{"formula": "InScSTe₂", "case": "2D slab, parallel bilayer, S-on-Te stacking", "xc": "HSEsol", "calculated min. direct gap [eV]": 1.242}
{"formula": "NaLi5Sb2", "sg": "P4/mmm", "xc": "HSE06", "calculated bandgap [eV]": 1.01}
{"formula": "Na₃MoO₃F₃", "sg": "R3", "xc": "r²SCAN, at 0 K, by one route", "Psp [μC cm⁻²]": 64.3, "experimental value": "Na3MoO3F3 (phase not stated): spontaneous polarisation 0.02 μC/cm² (ceramic, 298 K, sample of insufficiently high density)"}
{"formula": "Cs₄Ni₆Sb₃As₃", "sg": "P-6m2", "xc": "r²SCAN+rVV10", "Drude plasma energy (maximum over directions) [eV]": 4.07, "ratio of the highest to the intermediate plasma energy ħω_p": 6.5}
{"formula": "HfNi₂Al", "sg": "Fm-3m", "case": "cell parameters taken from HfPd₂Al", "xc": "LDA", "density of states N(E) averaged over approximately EF ± 0.2 eV [states/eV per atom]": 0.771, "average band velocity magnitude at EF [10⁵ m/s]": 3.825, "maximum atom-resolved spin moment [μ_B]": 0.000}
{"formula": "KAgSiO3", "sg": "C2/c", "case": "(001) surface, 5.0 Å film", "xc": "PBE0@PBE", "calculated min. direct gap [eV]": 4.939}
{"formula": "Fe6RuBe2", "sg": "R-3", "xc": "r²SCAN", "calculated bandgap [eV]": 0.00}
{"formula": "Li₂MnFeO₄", "sg": "P2/m", "xc": "r²SCAN+U", "magnetic moment per atom [μB per atom]": 0.00}
{"formula": "WRePt₂", "sg": "P4/mmm", "case": "wavelength: 633, thickness: 10", "xc": "PBE, for the best-conducting or the mean polarisation", "lowest plasmon energy for the electric field along the most conductive direction or averaged over directions [eV]": 13.73}
{"formula": "Cs₃CuF₆", "sg": "Fm-3m", "xc": "PBE", "lowest energy among non-FM spin configurations, referenced to FM [meV per magnetic atom]": -6}
{"formula": "RhSbO₄", "sg": "I4₁md", "xc": "PBE", "formation energy per atom [eV atom⁻¹]": -1.07}
{"formula": "monoclinic gallium(III) selenide", "xc": "HSE06@PBE", "calculated min. direct gap [eV]": 1.976, "experimental value": "band gap 1.98 eV (β, 300 K, electrical)"}
{"formula": "Na6CdCl8", "sg": "Fm-3m", "xc": "r²SCAN", "shear elastic modulus [GPa]": 14.2, "Young's modulus of elasticity [GPa]": 35}
{"formula": "indium phosphide", "case": "P = 2 GPa", "xc": "PBEsol+D3(BJ)", "directionally averaged hole effective mass (harmonic mean) [mₑ]": 0.149, "experimental value": "InP (zincblende, F-43m) at ambient pressure: hole mass 0.6 m_e"}
{"formula": "Li₂CdZnP₂", "sg": "R3m", "xc": "HSE06", "calculated bandgap [eV]": 1.81}
{"formula": "Al₃GaAs₄", "sg": "P-43m", "xc": "PBEsol", "density [g/cm³]": 4.087, "mean NN distance [angstrom]": 2.458, "lattice parameter a [angstrom]": 5.677, "mean interatomic distance between gallium and its 4 nearest neighbouring atoms [angstrom]": 2.460, "mean interatomic distance between aluminum and its 4 nearest neighbouring atoms [angstrom]": 2.458}
{"formula": "TiRuO₄", "sg": "Cmmm", "xc": "PBEsol+U", "magnetic moment per atom [μB per atom]": 0.18}
{"formula": "CsAuO", "sg": "I4/mmm", "xc": "r²SCAN+rVV10", "density [g/cm³]": 7.35, "energy relative to competing phases [meV per atom]": -60, "atomisation energy per atom [eV atom⁻¹]": 3.43, "experimental value": "CsAuO (tetragonal, KAgO type, I-4): density 7.21 g/cm³ (X-ray)"}
{"formula": "SiIBr", "sg": "Pnma", "xc": "r²SCAN+D4", "formation energy per atom [eV atom⁻¹]": -0.52}
{"formula": "LiY₂TeBr₅", "sg": "P1", "xc": "HSE06", "calculated direct band gap [eV]": 2.93}
{"formula": "InAlP₂", "sg": "P-4m2", "case": "-1.5% isotropic strain within the (001) plane", "xc": "PBEsol0", "calculated bandgap [eV]": 2.75, "experimental value": "In0.5Al0.5P (zincblende random alloy, F-43m): smallest direct gap 2.6 eV (film, low-temperature optical absorption)"}
{"formula": "Li2SrTa2O7", "sg": "I4/mmm", "xc": "r²SCAN", "bulk modulus B0 [GPa]": 120}
{"formula": "TaNb₄Si₃", "sg": "I4/mcm", "xc": "r²SCAN", "density [g/cm³]": 8.24, "energy relative to competing phases [meV per atom]": -12, "atomisation energy per atom [eV atom⁻¹]": 6.70, "N(EF) [per eV per atom]": 0.37}
{"formula": "Cs₂KSrF₅", "sg": "I4mm", "xc": "r²SCAN", "density [g/cm³]": 3.28, "atomisation energy per atom [eV atom⁻¹]": 4.15}
{"formula": "Sc2VIr5B2", "sg": "P4/mbm", "case": "double counting: fixed, kelvin: 600", "xc": "PBEsol+DMFT at 600 K with a fixed double counting", "relative DMFT spectral weight of the magnetic ions at the poorer gap edge (taken as 0 for no gap or a gap set by a wide band) [%]": 0.0}
{"formula": "TlHS", "sg": "Cmc2₁", "xc": "vdW-DF-cx", "density [g/cm³]": 6.19}
{"formula": "half-Heusler ZrRhBi", "xc": "HSE06", "calculated direct band gap [eV]": 1.81}
{"formula": "NaNiSn₃O₈", "sg": "Cm", "xc": "PBE+U", "maximum atom-resolved spin moment [μ_B]": 1.420}
{"formula": "BaMnRhP₂", "sg": "P4/nmm", "xc": "r²SCAN", "density [g/cm³]": 5.77, "energy relative to competing phases [meV per atom]": 9, "atomisation energy per atom [eV atom⁻¹]": 4.56, "N(EF) [per eV per atom]": 0.59}
{"formula": "sodium iodide", "sg": "Fm-3m", "xc": "PBE", "remark": "without LO-TO splitting", "maximum zone-center phonon frequency (no LO-TO splitting) [1/cm]": 104, "experimental value": "NaI (Fm-3m): highest zone-centre phonon 115 cm⁻¹ (film, far-infrared transmission)"}
{"formula": "Li₆Dy₄S₉", "sg": "P3m1", "xc": "r²SCAN", "remark": "4f levels left out", "calculated direct band gap [eV]": 1.86}
{"formula": "Ru₂TaSn", "sg": "I4/mmm", "xc": "r²SCAN", "remark": "the magnetic order is undecided", "magnetic moment per atom [μB per atom]": 0.00}